First-principles data

Crystal; Symmetry; Case; expt.; Theory; Remark; Result
Sr4Fe3IrSi4; P-4m2; neutral Fe vacancy (site 3 of 3), 24-atom cell, from the pure elements; -; GGA-PBEsol; -; defect formation enthalpy ΔHf 1.2 eV
ordered Mg0.25Zn0.75WO4; P2, No. 3; neutral Mg interstitial, 24-atom cell, from the pure elements; -; r²SCAN; doubtful; defect formation enthalpy ΔHf 0.1 eV
ordered AlAs0.875Sb0.125; Cm, No. 8; neutral Al antisite on the As site (site 4 of 7), 32-atom cell; -; HSE; doubtful: the moment doesn't fit the electron count, so bands are partly filled on this k-mesh; "theoretical maximum bandgap in the neighbourhood of the Fermi energy 0.696 eV; theoretical energy gap between occupied and unoccupied states 0.000 eV; net μ_spin per cell 1 μB; highest spin magnetic moment among all atomic sites 0.087 μB"
PtTi; Pnma, No. 62; -; -; r²SCAN; -; "occupation n_3d per Ti atom 2.8; occupied Ti 3d band centre relative to EF -2.38 eV; occupation n_5d per Pt atom 8.9; occupied Pt 5d band centre relative to EF -4.27 eV"
AgS2O6F2; P-1; -; -; r2SCAN+rVV10 shifted to the HSE06 gap; -; "n (λ = 589 nm, E at 35° to c) 1.59; index of refraction at 52° to the b-axis for a wavelength of 589 nm 2.05; index of refraction at 8° to the a-axis for a wavelength of 589 nm 2.83"
Ca3GeSi2O9; C2/c, No. 15; -; -; r²SCAN; -; atomic volume 14 Å³/atom
UGaRbBr6; P-31c, No. 163; -; -; r2SCAN+U; -; "E above hull 107 meV/atom; D_calc 3.93 g cm⁻³"
beta-triboron silicide; -; -; band gap = 2.0 eV (diffuse reflectance); TASK; -; theoretical energy gap 1.6 eV
KAlTe2; I4/mcm; at 600 K; -; r2SCAN+rVV10; -; "frequency at 50% cumulative lattice thermal conductivity 46 1/cm; frequency at 90% cumulative lattice thermal conductivity 295 1/cm"
ordered CrTeBr0.5Cl0.5; Pmm2, No. 25; at 600 K; -; r2SCAN+rVV10; "metallic, and in good metals electrons carry most of the heat; the lattice part leaves out scattering by electrons, so may be too high"; "lattice thermal conductivity (kL) 3.2 W/m-K; lattice thermal conductivity without isotope scattering 3.2 W/m-K; κ_lat (grain size 100 nm) 2.4 W/m-K; lattice thermal diffusivity 2.0 mm²/s; constant-volume heat capacity 1.61 MJ/(m³ K); heat-capacity-weighted mean anharmonic linewidth relative to frequency (%) 3.1"
zinc-blende ZnSe; F-43m; Zr on Zn's site; -; HSE; further charges may be stable; "zero-phonon energy for hole capture at a centre of charge +1 1.35 eV; E_rel (h⁺ capture at q = +1) 0.34 eV; average phonon energy for hole capture in charge state +1 25 meV; Huang–Rhys factor (lower bound) for hole capture in the +1 charge state 13.7; classical activation barrier to radiationless hole capture at a centre of charge +1 0.74 eV; PL peak position for radiative hole capture by the +1 charge state 1.01 eV"
NbTaCuTe4; Pm, No. 6; -; -; r²SCAN; -; "principal EFG component Vzz at the Cu site -1.39 ×10²¹ V/m²; asymmetry parameter of the electric field gradient at Cu 0.14; magnitude of e²qQ/h at the Cu site 7.41 MHz; position of the highest-frequency peak in the copper NQR spectrum 3.72 MHz; principal EFG component Vzz at the Ta site 7.79 ×10²¹ V/m²; asymmetry parameter of the electric field gradient at Ta 0.55"
Ta2K3AsS11; Cc, No. 9; -; -; r²SCAN; -; "[10−1] hole mass 4.8 m₀; hole mass along an axis tilted 22° from [101] 15 m₀; hole effective mass along b 38 m₀"
Ru2P2Se; P21/c, No. 14; -; -; r2SCAN+rVV10; -; "D_calc 7.44 g cm⁻³; ΔE vs. competing phases 117 meV/atom; cohesion energy 5.20 eV per atom; total DOS at the Fermi energy 0.31 per eV per atom"
ReNaH2Cl8; P-1, No. 2; -; -; r2SCAN+rVV10; -; effective mass of electrons 4.10 m₀
Sr2SiN2; Cmce; -; -; r²SCAN; -; "lightness (L*) 50; a* coordinate in CIELAB color space -1; CIELAB b* -4; CIELAB chroma 4"